r²SCAN predicts that B2 VRu [Pm3̄m] has a volume of 13.5 Å³/atom. Measurements on it find a volume of 13.37 Å³/atom (diffraction).
r²SCAN gives orthorhombic KB₄CN₃ [Cmcm] a volume of 13.5 Å³/atom.
r²SCAN+U predicts that tetragonal K₄CuMg₃F₁₂ [I4/mmm] has a volume of 12.8 Å³/atom.
r²SCAN gives orthorhombic MgTiSb₂O₈ [Cmmm] a volume of 11.1 Å³/atom.
r²SCAN gives orthorhombic Nb₃Rh₃Pt₂ [Pmmm] a volume of 15.4 Å³/atom.
r²SCAN gives monoclinic Y₄Te₃Se₃S [C2] a volume of 29.6 Å³/atom.
r²SCAN+D3(BJ) predicts that monoclinic Sb₂TeSe₂ [C2/m] has a volume of 29.1 Å³/atom. When Sb2TeSe2 (R3m) is measured, the volume is 28.79 Å³/atom (diffraction).
SCAN+rVV10 gives Tl2PdClBr3 [Amm2] a volume of 32.3 Å³/atom.
GGA-PBEsol predicts that rhombohedral CdFeC₂O₆ [R3̄] (ferromagnetic (101̄1) sheets with alternating magnetization) has a volume of 10.4 Å³/atom.
r²SCAN gives BaIrO3 [R-3m] a volume of 14.0 Å³/atom. Experimentally, BaIrO3 (Pm-3m) has a volume of 13.79 Å³/atom (diffraction).
MACE-MPA-0+D3(BJ) (machine-learned potential) gives Ca2BiPO6 [Cmc21] a volume of 14.1 Å³/atom.
r²SCAN+rVV10 predicts that 4H-SnS₂ (at 6 gigapascals) has a volume of 20.4 Å³/atom.
MACE-MPA-0 (machine-learned potential) predicts that trigonal Co₃AuSn₂ [P3̄m1] has a volume of 14.8 Å³/atom.
r²SCAN gives monoclinic HfO₂ (at 4 gigapascals) a volume of 11.3 Å³/atom. As measured, HfO2 (P21/c) at ambient pressure has a volume of 11.53 Å³/atom (diffraction).
GGA-PBEsol predicts that orthorhombic PbSi₆C₃Ge₄ [Imm2] has a volume of 17.4 Å³/atom.
r²SCAN gives K3Sr(PO4)2 [C2/m] a volume of 15.6 Å³/atom.